First-principles data

MgO (#136), uniaxial strain ∥ [001]: +2%, transverse dimensions constant | LAK | directionally averaged hole effective mass (harmonic mean): 2.019 m0 | strain energy: 3.141 meV atom⁻¹ | σ_uniaxial (tensile > 0): 4.340 GPa
SrSnN2 (I-4m2) | r²SCAN | ρ_calc: 6.27 g/cm³ | cohesive energy: 3.96 eV atom⁻¹
PbSn₃Te₄ (#221) | r2SCAN+rVV10 | ΔH_f: -0.3 eV atom⁻¹
AlAs, -2.4% strain applied along the [110] axis | PET-OMAD-S (machine-learned potential) | lattice thermal conductivity at room temperature, averaged over x, y and z: 63.80 W/m·K | orientation-averaged phonon thermal conductivity at room temperature for isotopically pure material: 63.80 W/m·K [expt.: unstrained AlAs (F-43m): thermal conductivity = 91 W/(m K) (300 K, handbook value)]
LiGeCl₃ (#173) | r²SCAN | ΔH_f: -1.3 eV atom⁻¹
rock-salt RbCl (#225) | PBEsol0 | calculated E_g: 7.0 eV [expt.: band gap = 8.35 eV (NaCl structure)]
CsSnBr3 (Im-3) | r2SCAN+rVV10 | ρ_calc: 4.26 g/cm³ | formation energy with respect to competing phases: 3 meV atom⁻¹ | cohesive energy: 3.09 eV atom⁻¹
ordered Ge₀.₅Si₀.₅O₂ (#4) | GGA-PBE (remark: doubtful) | mean nearest-neighbor separation: 1.685 angstrom | min. Ge–1NN distance: 1.769 angstrom | longest Ge bond length in the first coordination shell: 1.782 angstrom
SrGaZrN3 (R3m) | r2SCAN+rVV10 | ΔH_f: -1.2 eV atom⁻¹
K₂ZnCl₄ (#62) | the Bethe-Salpeter equation (on r2SCAN's bands) | total oscillator strength density of the lowest-lying bright exciton: 1.66 per nm³ | singlet–triplet exchange splitting of the lowest exciton: 384.6 meV | first bright exciton's oscillator strength in its most strongly absorbed polarisation: 5.0 per nm³ | S_1 exciton binding energy (BSE): 1.057 eV | splitting between the lowest singlet and the lowest bright exciton: 0.000 meV | E(first non-dark singlet) − E(S_1): 0.000 meV
EuCl₉ (#1) | r2SCAN+rVV10 (remark: the magnetic order is undecided) | largest site-resolved magnetic moment: 6.23 μB | volume magnetization μ_0M: 0.25 T | magnitude of the spin polarisation of the Fermi-level density of states: 80 % | min(E_non-FM) − E_FM: 2 meV per magnetic atom
Ca(ClO4)2 (P-42m) | r²SCAN | cell volume per atom: 14 Å3/atom [expt.: Ca(ClO4)2 (Pbca): volume = 13.46 Å³/atom (295 K, diffraction)]